Calculated properties

Sc2HfAs2 (space group P4/mbm)
functional: r²SCAN
ρλ along the worst axis: 33.7 ×10⁻¹⁶ Ω m²

tetragonal PbAcO2Cl (space group I4mm)
functional: r2SCAN+rVV10
ΔE_hull: 53 meV atom⁻¹
cohesive energy: 5.40 eV/atom
calculated density: 7.77 g/cc
formation energy with SOC: -2.558 eV/atom

cubic Nb6VPt (space group Pm-3)
functional: r2SCAN with spin–orbit coupling
orbital contribution to the V magnetic moment with spins oriented along the a axis: -0.048 μ_B

orthorhombic Ca3In2As4 (space group Pnnm), (100) surface plane, terminated by half a layer of Ca over In, from the bulk band edges
functional: r2SCAN+rVV10
surface IP: 3.62 eV

triclinic Tl2SrCrCl6 (space group P-1)
functional: r2SCAN+U+rVV10
ΔE_hull: 52 meV atom⁻¹
calculated density: 4.50 g/cc
formation energy with SOC: -1.655 eV/atom

Y3Co2Ge4 (space group C2/m)
functional: r²SCAN
plasma energy ħω_p: 2.18 eV
√⟨v_F²⟩: 3.26 ×10⁵ m/s
ρλ: 37.4 ×10⁻¹⁶ Ω m²
smallest intraband plasma frequency: 0.74 eV
maximum plasma frequency: 3.13 eV
best-axis ρλ: 18.2 ×10⁻¹⁶ Ω m²

monoclinic NiRhSe4 (space group P2/m)
functional: r2SCAN+rVV10
shear modulus G: 25.8 GPa
modulus of elasticity in tension: 68.6 GPa
Poisson ratio: 0.33
calculated density: 7.06 g/cc
bulk modulus B: 59.6 GPa
A^U: 2.1

Fe4Te3Se (space group C2)
functional: r2SCAN+rVV10
formation enthalpy: -0.17 eV/atom

B2 VRu (space group Pm-3m), (110) surface, ending in VRu over VRu
functional: r²SCAN
workfunction: 4.80 eV

tetragonal Sr2Ca2Bi2O (space group I4/mmm)
functional: r2SCAN+rVV10
oxygen electric field gradient (Vzz): 1.66 ×10²¹ V/m²
asymmetry parameter of the electric field gradient at O: 0.00
modulus of the oxygen nuclear quadrupole coupling e²Qq/h: 1.03 MHz
highest-frequency O NQR line: 0.308 MHz

monoclinic CoC2N2S2 (space group C2/m)
functional: rVV10
highest spin moment of any atom: 0.787 μ_B
experiment: ordered moment = 3.02 μB (for Co, 1.5 K, neutron powder diffraction)

monoclinic AgVAsO6 (space group C2/c)
functional: r²SCAN
arsenic electric field gradient (Vzz): 1.18 ×10²¹ V/m²
asymmetry parameter of the electric field gradient at As: 0.00
modulus of the arsenic nuclear quadrupole coupling e²Qq/h: 8.90 MHz
highest-frequency As NQR line: 4.45 MHz

tetragonal MgZr2Au3 (space group P4/mmm), in the MgTi2Au3 lattice
functional: PBEsol
remark: without LO-TO splitting
maximum zone-center phonon frequency (no LO-TO splitting): 306 cm-1

AlCrTe4 (space group P2/m)
functional: HSE06
theoretical Eg: 0.00 eV

orthorhombic Ca2VO4 (space group Pbam)
functional: HSE06
theoretical direct band gap: 3.29 eV

tetragonal CuMnAs(001) grown on cubic CdS(100)
functional: r2SCAN+rVV10
shortest interfacial contact distance: 2.32 Å
interface dipole potential: -1.75 eV